{"formula": "Cd2BeTe3", "sg": "Cmc2_1", "case": "temperature: 300, mass of: Cd, mass: 200.6", "xc": "Boltzmann equation in r2SCAN, with Cd's mass set to 200.6", "share of the lattice thermal conductivity that is tunnelling between modes at 300 K by the Boltzmann equation in r2SCAN, with one element's mass changed [%]": 1.50, "share of the heat-carrying phonons' scattering that is by four-phonon collisions at 300 K by the Boltzmann equation in r2SCAN, with one element's mass changed [%]": 15.8, "free path beyond which half of the heat is carried at 300 K by the Boltzmann equation in r2SCAN, with one element's mass changed [nm]": 210.3, "lattice thermal conductivity along a at 300 K by the Boltzmann equation in r2SCAN, with one element's mass changed [W/(m K)]": 3.21, "lattice thermal conductivity along b at 300 K by the Boltzmann equation in r2SCAN, with one element's mass changed [W/(m K)]": 3.31, "lattice thermal conductivity along c at 300 K by the Boltzmann equation in r2SCAN, with one element's mass changed [W/(m K)]": 3.52}
{"formula": "strontium stannate", "sg": "C222_1", "xc": "DFT (r2SCAN)", "volume [Å³ per atom]": 14.2, "lab value": "SrSnO3 (Pnma): volume = 13.07 Å³/atom (diffraction)"}
{"formula": "SrTe2F10", "sg": "C2/c", "xc": "r2SCAN+rVV10", "hole mass (at 25° from the normal to the ab plane) [m_e]": 1.3, "hole mass (along b) [m_e]": 3.9, "hole mass (along [10−1]) [m_e]": 16}
{"formula": "Rb2NaAl6F21", "sg": "C2", "case": "Mg replacing Al (Mg_Al), 4c site (0.19, 0.72, 0.31)", "xc": "r2SCAN with HSE06 band edges", "remark": "further charges may be stable; By its imaginary polar vibration the perfect crystal would distort at 0 K, and these numbers are for the undistorted form", "zero phonon line (electron capture at charge 0) [eV]": 6.03, "relaxation energy (electron capture at charge 0) [eV]": 1.93, "mean phonon energy (electron capture at charge 0) [meV]": 42, "lower bound on the Huang Rhys factor (electron capture at charge 0)": 46.5, "classical barrier to nonradiative capture (electron capture at charge 0) [eV]": 2.17, "emission peak if radiative (electron capture at charge 0) [eV]": 4.10}
{"formula": "ZrAu", "sg": "P4/nmm", "xc": "MS2", "volume [Å³ per atom]": 19.5}
{"formula": "C7H4F2O2", "sg": "P2_1/c", "xc": "hybrid DFT (HSE06)", "calculated band gap [eV]": 4.11}
{"formula": "Ba5Sb3", "sg": "P6_3/mcm", "xc": "r2SCAN+rVV10", "percent change of axes for 1 percent of volume (a)": 0.20, "percent change of axes for 1 percent of volume (c)": 0.61}
{"formula": "matlockite-type BaClF", "sg": "P4/nmm", "case": "at 600 K", "xc": "DFT (r2SCAN)", "cubic forces at classical thermal displacements percent of harmonic": 29, "four phonon percent of heat carrying phonons scattering": 15, "tunnelling percent of conductivity": 11}
{"formula": "KCuTe", "sg": "P2_13", "xc": "DFT (PBEsol)", "bulk modulus [GPa]": 32}
{"formula": "Sr3V2O8", "sg": "R-3m", "case": "-3.6% biaxial strain in the (0001) plane", "xc": "HSE06+BSE", "binding energy of the lowest direct exciton [eV]": 1.767, "energy of the lowest bright exciton [eV]": 3.753, "refractive index at 589 nm with excitons": 2.051}
{"formula": "KGaBr6", "sg": "P1", "case": "keeping the RbGaBr6 lattice", "xc": "DFT (PBEsol)", "remark": "doubtful", "mean electron effective mass [electron masses]": 1.96}
{"formula": "RhSnS", "sg": "P21/c", "xc": "DFT (r2SCAN)", "vibrational free energy (50 K) [meV/atom]": 38, "vibrational free energy (100 K) [meV/atom]": 35, "vibrational free energy (200 K) [meV/atom]": 20, "vibrational free energy (298 K) [meV/atom]": -5, "vibrational free energy (600 K) [meV/atom]": -125, "vibrational free energy (1000 K) [meV/atom]": -342}
{"formula": "amorphous 47.2ZnO-28.7MgO-21.5HfO2-2.6In2O3 (mol%)", "xc": "r2SCAN+rVV10", "remark": "a learned potential made the glass; this method failed its lab check; its conductivities tend to be low", "Allen-Feldman thermal conductivity (600 K) [W/(m K)]": 0.903}
{"formula": "Rb2MoO4", "sg": "C2/m", "xc": "DFT (r2SCAN)", "bulk modulus [GPa]": 29}
{"formula": "ordered Hf0.5Zr0.5O2", "sg": "Pc", "case": "Mg–Y defect pair (Mg_Hf–Y_Hf), compositionally ordered alloy", "xc": "DFT (r2SCAN)", "remark": "Mg_Hf–Y_Hf(-3) can rearrange into a lower defect; Mg_Hf–Y_Hf can rearrange into a lower defect", "metastable transition level above valence band (-2/-3) [eV]": 0.68}
{"formula": "La3BiS6", "sg": "R-3", "xc": "r2SCAN+rVV10", "nearest neighbours (Bi–S) [Å]": 2.76, "nearest neighbours (La–S) [Å]": 2.85}
{"formula": "Mg2Rh5Si2As", "sg": "P4/mbm", "xc": "DFT (r2SCAN)", "field gradient Vzz (As) [×10²¹ V/m²]": -0.44, "field gradient's asymmetry (As)": 0.00, "quadrupole coupling size (As) [MHz]": 3.34, "highest NQR line (As) [MHz]": 1.67}
{"formula": "tetragonal tungsten trioxide", "sg": "P4/nmm", "xc": "r2SCANh", "remark": "without LO-TO splitting", "highest zone-center phonon frequency [cm⁻¹]": 1075}
{"formula": "CdZrNi2", "sg": "P4/mmm", "xc": "hybrid DFT (HSE06)", "calculated band gap [eV]": 0.00}
{"formula": "Mn2IrBe3", "sg": "P6_3/mmc", "xc": "DFT (r2SCAN)", "volume [Å³ per atom]": 11.2}
{"formula": "CdZn5S6", "sg": "R3", "case": "uniaxially strained by +3% along [11-20]", "xc": "DFT (r2SCAN)", "calculated smallest direct gap [eV]": 2.374}
{"formula": "CoAuO2", "sg": "P6_3/mmc", "case": "at a temperature of 300 K", "xc": "r2SCAN+U", "lattice thermal conductivity within one 100 nm grain (a) [W/(m K)]": 48, "lattice thermal conductivity within one 100 nm grain (b) [W/(m K)]": 48, "lattice thermal conductivity within one 100 nm grain (c) [W/(m K)]": 16}
{"formula": "K2Cd2Te2S", "sg": "C2/m", "xc": "r2SCAN+rVV10", "electron density of states mass [m_e]": 0.29, "effective density of conduction states at 300 K [per cm³]": 4e+18, "distance to the next conduction band [eV]": 0.84, "hole mass [m_e]": 0.81, "hole density of states mass [m_e]": 2.2, "effective density of valence states at 300 K [per cm³]": 8.2e+19}
{"formula": "sillenite Bi12TiO20", "case": "holes", "xc": "HSE06+SOC", "Seebeck coefficient at 300 K (doping 1e+18 per cm³) [μV/K]": 608, "Seebeck coefficient at 300 K (doping 1e+19 per cm³) [μV/K]": 411, "Seebeck coefficient at 300 K (doping 1e+20 per cm³) [μV/K]": 219, "Seebeck coefficient at 300 K (doping 1e+21 per cm³) [μV/K]": 76}